compound & symmetry & observed & method & formation energy per atom [eV atom⁻¹] \\
\hline
PdIn & No. 198 & PdIn (Pm-3m): formation enthalpy = -122.8 kJ/mol (powder, 320 K, liquid-tin solution calorimetry) & r2SCAN & -0.57 \\